Calculated properties

ordered W<sub>0.5</sub>Mo<sub>0.5</sub>S<sub>2</sub> in P-6m2, No. 187 / DFT-LDA / calculated E<sub>gap</sub>: 0.74 eV [experiment: W0.5Mo0.5S2 (alloy, P63/mmc): band gap = 1.4 eV (photoluminescence at ambient conditions)]